Simulation summary

A neutral missing Mg atom in trigonal Al2Zn2MgCa [No. 164] (36-atom simulation cell, with respect to the elemental phases) was studied in r2SCAN+D3(BJ)-ATM, where its formation energy E_f equals 1.1 eV. orthorhombic Pt2MgAgO6 [No. 65] was studied in r2SCAN meta-GGA (remark: without LO-TO splitting), where its highest phonon wavenumber at q = 0 (without LO–TO splitting) equals 697 1/cm. hexagonal AuMo4GeC2 [No. 187] was studied in SevenNet-0 (machine-learned potential), where its elastic stiffness c44 equals 53.48 GPa, its ν_VRH equals 0.335, its longitudinal acoustic velocity (polycrystalline average) equals 4.815 km/s, its aggregate shear-wave velocity VS equals 2.399 km/s and its Debye temperature (elastic) equals 335.1 K. tetragonal Zn2PdY3 [No. 123] was studied in HISS, where its volume per atom equals 23 Å3/atom. Within G0W0 from r2SCAN, α-aluminium phosphate is found to have a smallest vertical quasi-particle gap at the G₀W₀ level with an r²SCAN reference of 9.79 eV and a ΔEg (direct minus fundamental, G0W0 from r²SCAN) of 0.09 eV. H on C's site in 4H-SiC [P63mc] (site 2a at 0 0 0.19) was studied in DD-RSH-CAM, where its no-phonon line energy for hole trapping by the defect in charge state 0 equals 2.12 eV, its lattice relaxation energy for hole capture by the 0 charge state equals 0.41 eV, its mean phonon energy ħω for hole capture at q = 0 equals 80 meV, its lower bound on the Huang–Rhys factor S for hole capture in charge state 0 equals 5.1, its ΔEb (classical, nonradiative hole capture, q = 0) equals 1.78 eV and its emission maximum assuming radiative hole capture by a center of charge 0 equals 1.71 eV. Within GGA-PBEsol, tetragonal AlVSrS4 [No. 125] is found to have a B0 of 37 GPa. Within r2SCAN meta-GGA, triclinic C14N4Cl4F6 [No. 2] is found to have an electronic band gap at the r2SCAN level without SOC of 2.11 eV. Within SevenNet-0+D3(BJ) (machine-learned potential), rhombohedral LaAsO3 [No. 160] is found to have a min. optical phonon freq. at Γ (imag. as negative) of 87.32 1/cm. Within HSE06 hybrid DFT, K2HgSnTe4 [I-42m] is found to have a theoretical E_gap of 1.1 eV. hexagonal MgSc2N [No. 194] was studied in r2SCAN meta-GGA (remark: metallic, and in good metals electrons carry most of the heat), where its B/G equals 2.03, its vl equals 6.64 km/s, its vt equals 3.62 km/s, its mean sound velocity vm equals 4.04 km/s, its Debye temperature θD equals 460 K and its lower limit of lattice thermal conductivity equals 1.1 W m⁻¹ K⁻¹. orthorhombic TiCs2F5 [No. 47] was studied in r2SCAN+U shifted to the HSE06 gap, where its photon energy hν at the 1 per micron onset of direct absorption equals 5.23 eV, its theoretical absorption onset relative to the band gap equals 1.97 eV, its photon energy hν at the 10 per micron onset of direct absorption equals 7.99 eV, its coefficient of direct absorption for 589 nm light equals 0.00 per μm and its ideal PCE at 0.5 μm absorber thickness (direct transitions only) equals 0.0 %. Within r2SCAN+rVV10, hexagonal platinum disulfide [No. 186] is found to have a min. optical phonon freq. at Γ (imag. as negative) of 27.88 1/cm. Within r2SCAN with HSE06 band edges, a S substitutional on F in orthorhombic Mg2SeO3F2 [No. 62] (in the growth environment that most promotes this defect) is found to have a defect formation energy at the valence band maximum (q = +2) of 1.95 eV, a defect formation energy at the valence band maximum (q = +1) of 3.31 eV, a defect formation energy at the valence band maximum (q = 0) of 4.97 eV and a defect formation energy at the valence band maximum (q = -1) of 8.71 eV. hexagonal Rh3W [No. 194] was studied in PBEsol+DMFT, where its maximum dynamically screened moment of a d shell in the paramagnetic state equals 0.092 μB, its instantaneous d-shell moment (maximum over sites) equals 1.277 μB and its quasiparticle mass enhancement equals 1.147. Sr2Cu(SeO3)3 [P-1] was studied in Boltzmann equation in r2SCAN+U, where its wave-like tunneling fraction of the lattice thermal conductivity at 300 K from the Boltzmann transport equation with r2SCAN+U equals 24.71 % and its r2SCAN+U average phonon linewidth-to-frequency ratio at 300 K equals 3.4 %. Within r2SCAN meta-GGA, Pd15Sn4Te [P4/mmm] is found to have a real part of the dielectric function at 633 nm of -8.5 and a dielectric loss factor ε″ at 633 nm wavelength of 34. orthorhombic Ti2ZrPb3O9 [No. 25] was studied in r2SCAN meta-GGA, where its phonon cutoff frequency equals 859 1/cm, its highest long-wavelength LO phonon frequency ωLO equals 822 1/cm, its first moment of the normalized phonon density of states equals 297 1/cm, its Debye temperature θD from the average phonon frequency equals 569 K, its largest frequency gap in the phonon band structure equals 0 1/cm and its zero-point energy correction equals 55.2 meV atom⁻¹. trigonal Mo2HfSiC4 [No. 156] was studied in optB86b-vdW, where its density of electronic states g(E) within roughly 0.2 eV on either side of the Fermi level equals 0.380 states/eV per atom. Within PET-OMat-S (machine-learned potential), tetragonal Cr7V [No. 123] is found to have a B0 of 216 GPa. cubic Na4BrI3 [No. 221] was studied in r2SCAN meta-GGA, where its theoretical largest energy gap near the Fermi level equals 4.533 eV and its theoretical HOMO-LUMO gap equals 4.533 eV. Within PET-OMAD-S (machine-learned potential), rhombohedral Ge2Sn3 [No. 160] (+4.5% biaxial strain parallel to (0001)) (remark: without LO-TO splitting) is found to have a highest phonon wavenumber at q = 0 (without LO–TO splitting) of 210 1/cm. Within r2SCAN meta-GGA, monoclinic NbTaO4 [No. 13] is found to have a zz component of the Ta electric-field-gradient tensor in its principal axis system of 18.3 ×10²¹ V/m², an asymmetry parameter η of the Ta EFG tensor of 0.32, a magnitude of the Ta quadrupole coupling constant of 1399 MHz, a highest ν_NQR(Ta) of 297 MHz, a zz component of the Nb electric-field-gradient tensor in its principal axis system of -8.47 ×10²¹ V/m² and an asymmetry parameter η of the Nb EFG tensor of 0.13. CdZnTeSe [P3m1] was studied in r2SCAN+rVV10, where its conduction-band effective mass parallel to the ab plane equals 0.10 m_0 and its me*[001] equals 0.13 m_0. tetragonal Ni8Co(110) [No. 139] (3 Ni termination above CoNi2) was studied in r2SCAN meta-GGA, where its WF equals 4.9 eV. Within HSE06 hybrid DFT, hexagonal Ir3Mo [No. 194] is found to have a volume per atom of 14 Å3/atom. Measurements on it find a volume of 14.29 Å³/atom (diffraction). trigonal Ca6SO2Cl6 [No. 162] was studied in HSE06+D3(BJ), where its B0 equals 33 GPa. rhombohedral AlAu2La [No. 166] was studied in HSE06 hybrid DFT, where its min. optical phonon freq. at Γ (imag. as negative) equals 80.32 1/cm. orthorhombic ZnGdTlS3 [No. 63] was studied in r2SCAN+rVV10, where its energy above the convex hull equals 51 meV atom⁻¹, its E_coh equals 4.33 eV/atom, its ρ_calc equals 5.92 g/cm3 and its formation energy E_f calculated with spin–orbit coupling (SOC) equals -1.374 eV/atom. Interstitial H in ZnSO4 [Pnma] (in the growth that favours it most) was studied in r2SCAN with HSE06 band edges (remark: By its imaginary polar vibration the perfect crystal would distort at 0 K, and these numbers are for the undistorted form), where its defect formation energy at the valence band maximum (q = +1) equals -2.21 eV and its defect formation energy at the valence band maximum (q = -1) equals 6.89 eV. Within r2SCAN+rVV10, cubic strontium phosphide [No. 206] is found to have a lattice vibrational free energy at 50 K of 27 meV atom⁻¹, a lattice vibrational free energy at 100 K of 22 meV atom⁻¹, a lattice vibrational free energy at 200 K of 0.0 meV atom⁻¹, a lattice vibrational free energy at 298 K of -33 meV atom⁻¹, a lattice vibrational free energy at 600 K of -177 meV atom⁻¹ and a lattice vibrational free energy at 1000 K of -428 meV atom⁻¹. Within r2SCAN meta-GGA, hexagonal NiHf6As2 [No. 189] is found to have a theoretical E_gap of 0.0 eV.